* BaLaAlO4 (space group P212121): HSE computed energy gap 6.1 eV
* rubidium germanium triiodide (RbGeI3) (space group Pm-3m, no. 221): r2SCAN+rVV10 computed energy gap 0.4 eV
* Li2ZnBr2I2 (space group P1), +2% uniaxial strain along [010], other dimensions held: r2SCANh computed energy gap 4.6 eV
* K2Te2Zn (space group Ibam, no. 72): HSE computed energy gap 2.9 eV; vs measured: band gap = 3.0 eV (powder, optical)